PET-OMat-S (machine-learned potential) run on Co5NiPd4 in P3m1, no. 156, -2% strain applied along the [1-100] axis finished: average volume per atom = 12.8 Å3/atom
DFT-r2SCAN run on As2LiPu in Pm, no. 6 finished: transport spin polarisation = 1 %
DFT-PBEsol run on Cu6GeSe8Ti in I-4m2, no. 119, neutral Se vacancy (next to 3 Cu and 1 Ti), 32-atom supercell finished: average outward displacement of the defect's nearest neighbors = 0.815 angstrom, greatest distance moved by any host atom = 1.816 angstrom
MS-B86bl run on Cr3Si-type Nb3Rh finished: average volume per atom = 16.9 Å3/atom [observed: volume = 16.73 Å³/atom (diffraction)]
DFT-r2SCAN run on Hf3C2N in P-3m1 finished: wavelength of the dip in R(λ) = 480 nm, reflectivity at the bottom of the spectral dip = 24 %
DFT-r2SCAN run on AgF6Zn2 in C2/m, no. 12 (remark: elastically unstable) finished: second-order elastic constant C11 = 154 GPa, second-order elastic constant C12 = 85.2 GPa, second-order elastic constant C13 = 73.1 GPa, second-order elastic constant C22 = 125 GPa, second-order elastic constant C23 = 71.1 GPa, second-order elastic constant C33 = 88.9 GPa
r2SCAN+U run on Cl9Cs3NaPu2 in P-3m1, no. 164 finished: magnetic moment per atom = 0.00 μ_B/atom
r2SCAN+U run on K3O6PuSr2 in C2/m, no. 12 finished: E_VBM − E_VBM(opposite spin) = 0.80 eV, absolute difference between majority- and minority-spin CBM energies = 0.41 eV
DFT-r2SCAN run on LiLa2VO6 in P-1, at 600 K finished: ω at 50% κ_ph accumulation (100 nm grains) = 73 1/cm, ω at 90% κ_ph accumulation (100 nm grains) = 394 1/cm
DFT-PBEsol run on Al3NAs2 in I-4m2, +1.5% uniaxial strain along [110] finished: average volume per atom = 17.8 Å3/atom
r2SCAN+rVV10 run on In0.38Sn0.34W0.18Si0.1O1.99 glass (remark: a learned potential made the glass; this method failed its lab check; its conductivities tend to be low) finished: thermal conductivity (Allen-Feldman, 300 K) = 0.633 W m⁻¹ K⁻¹, thermal diffusivity coefficient at 300 K = 0.274 mm²/s
r2SCAN+rVV10 run on AgTe in C2/m, no. 12 finished: unscreened free-carrier plasma energy ħω_p = 5.37 eV, lowest principal unscreened plasma frequency = 1.86 eV, lowest plasmon energy = 11.46 eV, solar absorptance at zero transmittance = 51 %, width of the hyperbolic region = 1.84 eV
DFT-r2SCAN run on BaGa2InMg in I-4m2, no. 119 finished: rigidity modulus = 37.0 GPa, Young modulus = 87.5 GPa, Poisson coefficient = 0.18, density = 5.44 g/cm3, incompressibility K = 45.8 GPa, universal elastic anisotropy index = 0.20
r2SCAN+rVV10 run on Ti2Ni3Bi3 in Cm finished: density = 9.51 g/cm3, E_compound − E_competing phases = 65 meV atom⁻¹, cohesive energy E_c = 4.27 eV/atom, DOS at E_F = 0.54 per eV per atom
DFT-r2SCAN run on Na6S4Zn in P63mc, no. 186 finished: electron density-of-states effective mass = 0.30 mₑ, effective density of states at the conduction band edge at 300 K = 4.2e+18 cm^-3, gap to the next-higher conduction band = 1.25 eV, effective mass of holes = 1.3 mₑ, density of states effective mass of holes = 1.8 mₑ, effective DOS N_v (T = 300 K) = 6.2e+19 cm^-3
r2SCAN+rVV10 run on NaBH4 (sodium borohydride) in P42/nmc, no. 137 finished: magnetic moment per atom = 0.00 μ_B/atom
r2SCAN+rVV10 run on SrPd5 (0001)/LaZn5 (0001) finished: work per unit area to separate the interface into two free surfaces = 4.30 J/m2, shortest nearest-neighbour distance across the interface = 2.57 angstrom, junction contact potential = 1.31 eV
DFT-r2SCAN run on N2O2Ti3 in Pmmm, no. 47 finished: average volume per atom = 10.3 Å3/atom
DFT-r2SCAN run on Po3Se8Te in C2, no. 5 (remark: doubtful: it includes the strain energy of another functional's geometry) finished: formation energy = -0.04 eV/atom
r2SCAN+rVV10 with HSE06 band edges run on Pm-3m SrMg(111) on R-3m RbSmO2(0001) (remark: this method failed a lab check: a barrier's change between two metals on one substrate; 4f levels left out) finished: n-type Schottky barrier = 4.15 eV, p-type Schottky barrier = 0.730 eV
DFT-r2SCAN run on CdIn6Y3Zn2 in C2/m, no. 12, +2% strain applied along the [010] axis finished: average volume per atom = 23.2 Å3/atom
DFT-HSE06 run on LaNpO6Sc in P-31c, no. 163 finished: calculated direct band gap = 3.94 eV
HSE06+BSE run on BBrClI in P21/m, no. 11, P = 2 GPa finished: exciton binding energy (lowest direct state) = 1.700 eV, lowest bright exciton energy = 3.492 eV, refractive index at 589 nm including excitonic effects = 2.087
DFT-r2SCAN run on Bi2Ga2In7 in C2/m, no. 12 finished: V_zz at the Ga nucleus = 1.44 ×10²¹ V/m², quadrupole asymmetry parameter for gallium = 0.65, unsigned quadrupole coupling constant (QCC) of Ga = 5.94 MHz, position of the highest-frequency peak in the gallium NQR spectrum = 3.17 MHz, V_zz at the Bi nucleus = 19.4 ×10²¹ V/m², quadrupole asymmetry parameter for bismuth = 0.08
DFT (LDA) run on BaPb2SrO4 in P4/mmm finished: average volume per atom = 17.6 Å3/atom
r2SCAN+rVV10 run on Br2CdF2Tl2 in I4/mmm, no. 139 finished: energy above the convex hull = 22 meV atom⁻¹, cohesive energy E_c = 3.15 eV/atom, density = 7.17 g/cm3, SOC-corrected formation energy = -1.554 eV/atom
r2SCAN+rVV10 with HSE06 band edges run on Ac2O3 (0001)/InSe (0001) (P63/mmc) heterojunction finished: valence band step from InSe to Ac2O3 = -0.28 eV, conduction band step from InSe to Ac2O3 = 3.48 eV
r2SCAN+rVV10 run on Cs5AsP4S12 in P42/m finished: 5p orbital population per Cs atom (occupied states) = 6.0, Cs 5p-band center vs. VBM (occupied states) = -7.65 eV, 4s orbital population per As atom (occupied states) = 2.0, As 4s-band center vs. VBM (occupied states) = -9.51 eV, 4p orbital population per As atom (occupied states) = 2.5, 3p orbital population per P atom (occupied states) = 2.9
DFT-r2SCAN run on HfAuGa in F-43m finished: rms vibrational amplitude of hafnium along a single axis at T = 298 K = 0.068 angstrom, rms vibrational amplitude of gold along a single axis at T = 298 K = 0.070 angstrom, rms vibrational amplitude of gallium along a single axis at T = 298 K = 0.077 angstrom
DFT-r2SCAN run on Ga3La6Pd in Pnnm, no. 58 finished: worst-axis ρ_0λ = 38.4 ×10⁻¹⁶ Ω m²
DFT-r2SCAN run on Mn4RuW in F-43m, no. 216 finished: mean net atomic charge of W from Bader analysis = 0.31 e, mean net atomic charge of Mn from Bader analysis = 0.07 e, mean net atomic charge of Ru from Bader analysis = -0.60 e
PET-MAD-S 1.6 (machine-learned potential) run on BrCa2N2 in C2/c, no. 15 finished: formation energy = -1.31 eV/atom